{"compound": "CoSe", "space_group": "F-43m", "method": "r²SCAN", "net magnetic moment μ [μ_B/atom]": 0.00}
{"compound": "ZnIn₂SeS₃", "space_group": "#11", "method": "r²SCAN", "formation energy [eV atom⁻¹]": -0.81}
{"compound": "LaRh₃B₂", "space_group": "#191", "method": "r²SCAN", "net magnetic moment μ [μ_B/atom]": 0.00}
{"compound": "BaCu2Ge2", "space_group": "I4/mmm", "method": "PBEsol with the coupling to phonons", "electronic heat capacity coefficient γel [mJ/(mol K²)]": 6.86}
{"compound": "PdPS", "space_group": "#14", "method": "r²SCAN", "static dielectric constant ε0": 16.4}
{"compound": "Cs₃GdI₆", "space_group": "#148", "method": "PBE", "largest atom-resolved magnetic moment [μ_B]": 6.91, "Js [T]": 0.13, "magnetic energy difference ΔE = E_other − EFM (lowest-energy other order) [meV per magnetic atom]": 0.0}
{"compound": "SrPt₅", "space_group": "#191", "method": "phonons alone in PBEsol, at 300 K", "electron MFP at 300 K [nm]": 8.3}
{"compound": "ordered Sc₀.₅Ga₀.₅N", "space_group": "#156", "system": "cell parameters taken from ScInN₂", "method": "GW (G₀W₀@PBE)", "calculated energy gap [eV]": 1.95}
{"compound": "Cr3Si-type Nb₃Sb", "experiment": "density 9.126 g/cm³ (β-W)", "method": "PBE", "density [g/cc]": 8.96, "signed distance to the hull of all other phases (positive above) [meV/atom]": -117, "cohesive energy of the solid [eV atom⁻¹]": 6.20, "D(EF) [per eV per atom]": 0.38}
{"compound": "GaAlO₃", "space_group": "#161", "experiment": "GaAlO3 (alloy, R-3c): band gap 6.45 eV (film, XPS energy-loss onset)", "method": "HSE06", "calculated energy gap [eV]": 5.88}
{"compound": "ZrP", "space_group": "Fm-3m", "method": "PBEsol with the coupling to phonons", "electronic heat capacity coefficient γel [mJ/(mol K²)]": 3.51}
{"compound": "B2 YZn", "space_group": "Pm-3m", "system": "+2% biaxial strain in the (001) plane", "experiment": "unstrained YZn (Pm-3m): volume 22.90 Å³/atom (diffraction)", "method": "PBEsol", "V/N [Å^3/atom]": 22.3}
{"compound": "Ti₃Ru₂Os", "space_group": "#164", "method": "PBEsol", "formation energy [eV atom⁻¹]": -0.75}
{"compound": "ZrHfCN", "space_group": "#123", "method": "r²SCAN", "min. optical phonon freq. at Γ (imag. as negative) [cm^-1]": 184.6}
{"compound": "Zr2VAs2", "space_group": "P4/nmm", "system": "(001) surface", "method": "r2SCAN+rVV10", "E_surf [J m⁻²]": 0.70}
{"compound": "Hg4OF2", "space_group": "Fdd2", "method": "HSE06", "calculated energy gap [eV]": 1.79}
{"compound": "CsGeIBr₂", "space_group": "#38", "method": "HSE06", "calculated Eg^dir [eV]": 1.15, "calculated Eg^SOC [eV]": 1.09}
{"compound": "HfTiNbN3", "space_group": "C2", "method": "LDA", "electronic density of states near the Fermi level (within about 0.4 eV) [states/eV per atom]": 0.374}
{"compound": "MgGeN₂", "space_group": "#156", "method": "PBEsol", "min. optical phonon freq. at Γ (imag. as negative) [cm^-1]": 153.9, "mean phonon thermal conductivity κph at a temperature of 300 K [W/m·K]": 55.25, "300 K lattice thermal conductivity (LTC) transverse to the c axis [W/m·K]": 62.95, "c-axis lattice thermal conductivity at 300 K [W/m·K]": 39.86, "directionally averaged lattice thermal conductivity at 300 K without isotope scattering [W/m·K]": 61.72}
{"compound": "ordered Ge₀.₅SnSi₁.₅N₄", "space_group": "#6", "method": "PBEsol", "static dielectric constant ε0": 10.8}
{"compound": "In₂GeSiO₇", "space_group": "#8", "method": "PBE", "formation energy [eV atom⁻¹]": -1.90}
{"compound": "Li₄Si₂H", "space_group": "#65", "method": "PBEsol with the coupling to phonons", "electronic heat capacity coefficient γel [mJ/(mol K²)]": 1.67}
{"compound": "NiRuAl₂", "space_group": "#123", "method": "PBE", "remark": "without LO-TO splitting", "highest-frequency Γ mode without LO–TO splitting [cm^-1]": 373}
{"compound": "K₂AgF₄", "space_group": "#14", "method": "PBEsol", "frontier d-band width [eV]": 0.14, "magnitude of the largest tight-binding hopping matrix element of the frontier d bands [eV]": 0.013, "number of dimensions spanned by the strong hopping paths": 2, "frontier d-level spread [eV]": 0.00}
{"compound": "wurtzite ZnSe", "experiment": "volume 22.39 Å³/atom (diffraction)", "method": "LDA", "V/N [Å^3/atom]": 21.6}
{"compound": "Tl2PdSnSe4", "space_group": "I4/mcm", "method": "r2SCAN+rVV10", "formation energy [eV atom⁻¹]": -0.45}
{"compound": "Li₃AgB₄", "space_group": "#187", "method": "r2SCAN+rVV10", "V/N [Å^3/atom]": 10.6}
{"compound": "CaLa₃H₂", "space_group": "#160", "method": "r²SCAN", "density [g/cc]": 4.34, "cohesive energy of the solid [eV atom⁻¹]": 3.39, "D(EF) [per eV per atom]": 0.512}
{"compound": "Pd₂AgCd", "space_group": "#139", "method": "r2SCAN with the coupling to phonons", "electronic specific heat coefficient γ calculated with r2SCAN [mJ/(mol K²)]": 2.36}
{"compound": "Mg₄ScO₄N", "space_group": "#139", "method": "r²SCAN", "V/N [Å^3/atom]": 9.9}
{"compound": "Co₂FeO₃F", "space_group": "#46", "method": "r2SCAN+U+rVV10", "largest atom-resolved magnetic moment [μ_B]": 3.90, "Js [T]": 0.76, "magnetic energy difference ΔE = E_other − EFM (lowest-energy other order) [meV per magnetic atom]": -69}
{"compound": "Na₄UO₅", "space_group": "#87", "method": "r²SCAN", "calculated energy gap [eV]": 2.40}